Simulation summary

Calculations on LaRu₃B₂ [P6/mmm, hexagonal] with DFT (r2SCAN) yield an unscreened Drude plasma energy of 4.56 eV, a lowest principal unscreened plasma frequency of 4.16 eV, a lowest-energy plasmon of 12.72 eV, a solar absorptance α_s (opaque) of 41 %, a visible light transmission (VLT) through a 10 nm film of 33 % and a width of the energy range where the principal components of Re ε differ in sign of 0.00 eV.
With DFT (r2SCAN), we obtain for Ca₆GeSi₂ [Immm, orthorhombic] a ΔH_f of -0.49 eV/atom.
With AM05, we obtain for SrCuSe2 [Cmcm] (-1.2% biaxial strain in the (001) plane) a D(E) averaged from about 0.2 eV below to about 0.2 eV above E_F of 0.141 states/eV per atom.
With r²SCAN+SOC, we obtain for n-type carriers in BaCa(BO₃)F [Cm, monoclinic] a Seebeck coefficient (1e+18 cm⁻³ doping, 300 K) of -420 uV/K, a Seebeck coefficient (1e+19 cm⁻³ doping, 300 K) of -228 uV/K and a Seebeck coefficient (1e+20 cm⁻³ doping, 300 K) of -76 uV/K.
Calculations on C₁₁H₁₄BrNO₂ [P1̄, triclinic] with r²SCAN+rVV10 yield a calculated direct band gap of 3.83 eV.
With DFT (r2SCAN), we obtain for ZrPt12In3 [P4/mmm] an unscreened Drude plasma energy of 3.52 eV, a lowest principal unscreened plasma frequency of 2.96 eV, a lowest-energy plasmon of 22.91 eV, a solar absorptance α_s (opaque) of 40 %, a visible light transmission (VLT) through a 10 nm film of 11 % and a width of the energy range where the principal components of Re ε differ in sign of 0.00 eV.
Calculations on Tb₅As₂O₁₀Cl [C2/m, monoclinic] with DFT (r2SCAN) yield a ΔH_f of -3.17 eV/atom.
Calculations on Li on Ga's site next to interstitial F in wurtzite GaN [P63mc] with DFT (r2SCAN) (remark: Li_Ga–F_i(+1) can rearrange into a lower defect; Li_Ga–F_i(0) can rearrange into a lower defect; Li_Ga–F_i can rearrange into a lower defect) yield a (+1/0) level relative to the valence band maximum of -0.06 eV.
With DFT (PBEsol), we obtain for the (101̄0) face of SrAu₂AgAl₂ [P3̄m1, trigonal] (t_film = 11.5 Å) a WF of 4.31 eV.
Calculations on zero-dimensional perovskite Cs₄PbBr₆ with hybrid DFT (HSE06) yield a unit-cell parameter a of 13.975 angstrom and a c of 17.479 angstrom. Experiment gives it a = 13.73, c = 17.32 Å (trigonal, hexagonal setting, powder X-ray diffraction).
With phonons at Γ and the response to a field (r²SCAN+rVV10), we obtain for BiIrTe [P213] (temperature: 600, bands: hse06, carriers: holes, doping: 19) a low-frequency dielectric constant used as input to AMSET of 30.4 and a polar phonon effective energy ħω_eff of 19 meV.
With r²SCAN+rVV10, we obtain for Mg₃Zn₁₂GeF₃₂ [C2, monoclinic] a mass density of 4.71 g/cm³, a decomposition energy (negative if stable) of 27 meV per atom and an energy of cohesion of 3.99 eV/atom.